DFT results

Formula & Symmetry & Case & experiment & Functional & Remark & Result \\
\hline
Ti2AlC MAX phase & P63/mmc & +2% uniaxial strain along [0001] & unstrained Ti2AlC (211 MAX phase, P63/mmc): density 4.1 g/cm³; unstrained Ti2AlC (P63/mmc): a = 3.04, c = 13.6 Å (powder, XRD) & DFT-r2SCAN & - & a-axis lattice constant 3.046 angstrom; cell length c 13.99 angstrom; density 3.981 g/cc; average nearest-neighbor distance 2.311 angstrom; d_min(Al–first shell) 2.928 angstrom; longest Al–neighbour distance in the first coordination sphere 3.046 angstrom \\
Sn3CdCs2Se8 & P2_12_12_1 & - & a = 7.934, b = 12.734, c = 18.539 Å (293 K, diffraction, on the paper's own axes) & RPBE & it relaxed far from the starting structure & a-axis lattice constant 8.367 angstrom; cell length b 15.090 angstrom; cell length c 19.468 angstrom \\
δ-molybdenum mononitride & P6_3mc & - & a = 5.725, c = 5.608 Å (hexagonal, superstructure cell with doubled axes) & r²SCAN0 & - & a-axis lattice constant 5.728 angstrom; cell length c 5.578 angstrom \\
Cd2SnO4 & Pbam & +2.4% biaxial strain in the (100) plane & Cd2SnO4 (Pbam): a = 5.546, b = 9.888, c = 3.193 Å (diffraction, on the paper's own axes) & DFT-HSE06 & - & a-axis lattice constant 5.464 angstrom; cell length b 10.21 angstrom; cell length c 3.271 angstrom; density 7.416 g/cc; average nearest-neighbor distance 2.122 angstrom; d_min(Cd–first shell) 2.228 angstrom \\
GaPt3Ba2 & Pmm2 & Ge dopant on a Ga site, on 1 of 4 sublattice sites & - & DFT-r2SCAN & - & a-axis lattice constant 4.279 angstrom; cell length b 4.617 angstrom; cell length c 7.941 angstrom; average distance from the dopant site to its 3 nearest neighbors 2.436 angstrom; volume change per atom -0.150 % \\
Bi2IrMg6 & P31m & Co dopant on an Ir site, on 1 of 6 sublattice sites & - & DFT-r2SCAN & - & a-axis lattice constant 7.989 angstrom; cell length c 3.706 angstrom; average distance from the dopant site to its 9 nearest neighbors 2.670 angstrom; volume change per atom -0.359 % \\
Sn2CdPbSe4 & C2/m & - & - & DFT-HSE06 & - & a-axis lattice constant 13.95 angstrom; cell length b 4.244 angstrom; cell length c 7.397 angstrom; density 6.729 g/cc; average nearest-neighbor distance 2.882 angstrom; lattice angle β of the conventional cell 100.4 degrees \\
RhMn3 & P-4m2 & - & - & DFT-PBEsol & - & a-axis lattice constant 3.599 angstrom; density 9.420 g/cc; average nearest-neighbor distance 2.530 angstrom \\
Pt2B & P6_3/mmc & - & - & BLYP & - & a-axis lattice constant 3.020 angstrom; cell length c 10.487 angstrom \\
MoPt & Amm2 & - & MoPt (phase not stated): density 15.7 g/cm³ (approximate) & DFT-r2SCAN & - & a-axis lattice constant 4.466 angstrom; cell length b 8.470 angstrom; cell length c 4.827 angstrom; density 15.88 g/cc; average nearest-neighbor distance 2.745 angstrom \\
FeLiSi2O6 pyroxene & C2/c & - & a = 9.67, b = 8.663, c = 5.297 Å (295 K, synchrotron powder XRD, on the paper's own axes) & DFT-HSE06 & not the ground state & a-axis lattice constant 9.708 angstrom; cell length b 8.724 angstrom; cell length c 5.304 angstrom; density 3.395 g/cc; average nearest-neighbor distance 1.685 angstrom; lattice angle β of the conventional cell 110.6 degrees \\
Cd2CuV & P4/mmm & - & - & DFT-r2SCAN & - & a-axis lattice constant 4.135 angstrom; cell length c 4.031 angstrom; density 8.174 g/cc; average nearest-neighbor distance 2.888 angstrom \\
BiCu2Sc2 & P4/mbm & - & - & DFT-r2SCAN & - & a-axis lattice constant 6.965 angstrom; cell length c 3.903 angstrom; density 7.472 g/cc; average nearest-neighbor distance 2.629 angstrom; shortest interatomic contact 2.383 angstrom \\
β-LiAl & Fd-3m & - & a = 6.369 Å (300 K) & DFT (LDA) & - & a-axis lattice constant 6.242 angstrom \\
Fe2NbBa3S9 & P-3m1 & P = 0.5 GPa & - & DFT-r2SCAN & - & a-axis lattice constant 6.766 angstrom; cell length c 8.351 angstrom; density 4.539 g/cc; average nearest-neighbor distance 2.590 angstrom; d_min(Fe–first shell) 2.348 angstrom; longest Fe–neighbour distance in the first coordination sphere 2.422 angstrom \\
W3MoO12 & I4mm & - & - & DFT-HSE06 & - & a-axis lattice constant 7.468 angstrom; cell length c 7.990 angstrom; density 6.257 g/cc; average nearest-neighbor distance 1.805 angstrom; d_min(O–first shell) 1.698 angstrom; longest O–neighbour distance in the first coordination sphere 1.895 angstrom \\